Simulation summary

According to r2SCAN+U, NiMn2Ti3(PO4)6 (R3) has an E_f of -2.64 eV per atom. According to r²SCAN, CoNb4Pt3 (Pmm2, no. 25) has an E_f of -0.50 eV per atom. At the r²SCAN level, Sr2YAlO5 (P21/m) shows an E_f of -3.32 eV per atom. At the GGA-PBEsol level, ordered Al0.25Ga0.75Y (P4/mmm, no. 123) shows an E_f of -0.58 eV per atom. According to r²SCAN, B2Na4O5 (C2/c, no. 15) has an E_f of -2.26 eV per atom. According to r²SCAN, Ca2P3Pd (Fmmm, no. 69) has an E_f of -0.96 eV per atom. According to r²SCAN, Hf2MgSc4 (R-3m, no. 166) has an E_f of 0.03 eV per atom. According to r2SCAN+rVV10, SrAs4 (P41212) has an E_f of -0.48 eV per atom. At the r²SCAN level, CaZrSiF2 (P3m1) shows an E_f of -2.35 eV per atom. At the MACE-MPA-0 (machine-learned potential) level, ordered In0.8Al0.2P0.6Sb0.4 (Imm2, no. 44) shows an E_f of -0.19 eV per atom. According to r²SCAN, Ba2RhPtGa (P4/nmm) has an E_f of -0.73 eV per atom. At the r²SCAN level, Ge4Mn4Y3 (Immm, no. 71) shows an E_f of -0.67 eV per atom. According to r²SCAN, AlCu2FeO4 (P-3m1, no. 164) has an E_f of -1.75 eV per atom. At the r²SCAN level, AgAuSb (F-43m, no. 216) shows an E_f of -0.01 eV per atom. According to r²SCAN, BeMgSn2P4 (I-42m) has an E_f of -0.34 eV per atom. According to r²SCAN, EuIK2O6 (Fm-3m, no. 225) has an E_f of -1.70 eV per atom. At the r²SCAN level, ordered Sr1.5Ca1.5Zn (Pmma, no. 51) ((2+2) SL) shows an E_f of -0.09 eV per atom. According to r²SCAN, LiO6OsW (P42nm, no. 102) has an E_f of -1.84 eV per atom. At the HSE level, CdPbS3Sn (P3m1, no. 156) (remark: doubtful: it includes the strain energy of another functional's geometry) shows an E_f of -0.47 eV per atom. According to r²SCAN, Ba2CaRuSb3 (P1, no. 1) has an E_f of -0.95 eV per atom. At the r2SCAN+rVV10 level, Ca2SSb2Sr2 (I4/mmm, no. 139) shows an E_f of -1.58 eV per atom. At the r2SCAN+D4 level, CdO6V2 (Cmce, no. 64) shows an E_f of -2.33 eV per atom. At the GGA-PBEsol level, marcasite-type OsSb2 shows an E_f of -0.02 eV per atom. In experiments on it, the formation enthalpy is -22.2 kJ/mol (powder, high-temperature direct synthesis calorimetry). At the rVV10 level, a 2D sheet of Ag2Cl6Hf (P-31m, no. 162) (1 monolayer) shows an E_f of -1.32 eV per atom. According to r2SCAN+D3(BJ), C14N2H6SeO (P1, no. 1) has an E_f of -0.02 eV per atom. At the r²SCAN level, In2N9Ti8 (R-3m, no. 166) shows an E_f of -1.64 eV per atom. At the optB88-vdW level, ZrHf2S3Se3 (P3m1) shows an E_f of -1.65 eV per atom. According to PET-OMAD-S (machine-learned potential), AsLi3 (Fm-3m, no. 225) has an E_f of -0.70 eV per atom. In the lab, AsLi3 (P63/mmc) shows a formation enthalpy of -340 kJ/mol, or -0.881 eV/atom. At the r2SCAN+rVV10 level, sulvanite-type Cu3NbTe4 shows an E_f of -0.33 eV per atom. At the r²SCAN level, Co3Se8 (R-3, no. 148) shows an E_f of -0.26 eV per atom. At the PET-OMat-S (machine-learned potential) level, HfPtRuSi2 (I-4m2, no. 119) shows an E_f of -0.78 eV per atom. At the r²SCAN level, Cu2OTi2Zr2 (I4/mmm, no. 139) shows an E_f of -0.89 eV per atom.